With DD-RSH-CAM with spin-orbit coupling, we obtain for CaAg2GeS4 (Pmn21, no. 31) a calculated smallest vertical gap relative to the band gap E_g, both from DD-RSH-CAM of 0.10 eV.
With PBE, we obtain for MgBrF5 (Imma) a calculated band gap E_g of 3.2 eV.
Calculations on the 3C polytype of SiC containing 10^20.4 Al dopant atoms/cm³ after growth at 1725 °C in a 10^−1 bar hydrogen ambient with anion share 0.9 with VASP (PBEsol with hybrid band edges) (remark: hydrogen from H2 or its compound with the anion, whichever gives it the lower chemical potential) yield a common logarithm of the number of holes per cubic centimeter of 20.30, an acceptor ionization energy of 0.0839 eV, a log10 of the solubility limit in cm⁻³ of 19.59 and a chemical potential excess over saturation of 0.582 eV.
With r2SCAN, we obtain for the (101) surface plane of BaNiSn (Pnma, no. 62) (nonmagnetic calculation) a surface energy σ of 0.4 J/m².
With PBE force theorem, we obtain for Co5NiPt2 (P4/mmm, no. 123) (transition: Curie) a Curie–Weiss temperature from the magnetic force theorem of 1360 K, a magnon bandwidth from the magnetic force theorem of 557 meV and a magnon stiffness calculated with the force theorem of 674 meV Å².
With PBE, we obtain for Li2Mn3V2F12 (P312, no. 149) a largest local moment of 4.22 Bohr magnetons, a saturation magnetization of 0.45 T and a ferromagnetic stabilization energy relative to the lowest competing magnetic order of -40 meV per magnetic atom.
Calculations on NbMoN2 (Pmm2, no. 25) with PET-OMat-S (machine-learned potential) yield a minimum optical phonon frequency ω_min at the Γ point (imaginary modes negative) of 188.8 cm-1.
Calculations on Pd2Sb (Pnma, no. 62) with r2SCAN yield a formation energy from the elements of -0.4 eV/atom.
With r2SCAN, we obtain for GdRhAs (Pnma) a net magnetization of 0.0 μB/atom.
Calculations on HfTiRe2 (Fm-3m, no. 225) with PBE yield a V/N of 16 Å³ per atom.
Calculations on BaCuScTe3 (Cmcm) with HSE06 yield a calculated E_g^dir of 1.28 eV.
With r2SCAN, we obtain for MgZnF4 (Cmmm, no. 65) a mass density of 4.09 g/cm3, an energy relative to the most stable decomposition products of 2 meV/atom and a cohesion energy of 4.33 eV/atom.
Calculations on Cs2Li4IrO6 (P-3m1, no. 164) with r2SCAN yield a mass density of 5.62 g/cm3, an energy relative to the most stable decomposition products of 104 meV/atom and a cohesion energy of 3.97 eV/atom.
Calculations on LaPdIn2 (Cmcm, no. 63) with r2SCAN yield a min. optical phonon freq. of 67 cm-1, a highest zone-centre vibrational wavenumber excluding the longitudinal-optical (LO) shift of 154 cm-1 and an in-phase vibration frequency of La and its periodic replicas of 98 cm-1.
With SevenNet-l3i5 (machine-learned potential), we obtain for Ca3Mg2 (P4/mbm, no. 127) (remark: doubtful: it relaxed to a cell whose proportions differ from the given one's by over 8%) a minimum optical phonon frequency ω_min at the Γ point (imaginary modes negative) of 67.63 cm-1.
Measurements on MgCr2O4 (Fd-3m) find a volume of 10.33 Å³/atom (diffraction). With r²SCAN+rVV10, we obtain for MgCr2O4 (Fd-3m, no. 227) a V/N of 10 Å³ per atom.
Calculations on HfWN2 (P-6, no. 174) with PBE yield a formation energy from the elements of -1.0 eV/atom.
With r2SCAN, we obtain for RbB3O5 (Cc, no. 9) a formation energy from the elements of -2.6 eV/atom.
Calculations on Ba3H2TeI2 (I4mm, no. 107) with r2SCAN yield a mass density of 4.71 g/cm3, an energy relative to the most stable decomposition products of 68 meV/atom and a cohesion energy of 3.49 eV/atom.
With PBEsol, we obtain for AlBNAs (R3m, no. 160) (uniaxial strain ∥ [0001]: -1%) a compression modulus of 157 GPa.
With PBE, we obtain for LiB6 (Cmmm) a compression modulus of 181 GPa.
With r²SCAN, averaged at 300 K, we obtain for RbLiCdO2 (C2/m, no. 12) a mean hole effective mass m_h* of 2.53 mₑ.
With PBE linear response, Monte Carlo, we obtain for Co4NiPt (P-6) (transition: Curie) a Curie temperature from linear-response exchange parameters of 1499 K.
With r2SCAN, we obtain for NaTmO2 (R-3m, no. 166) a formation energy from the elements of -3.1 eV/atom.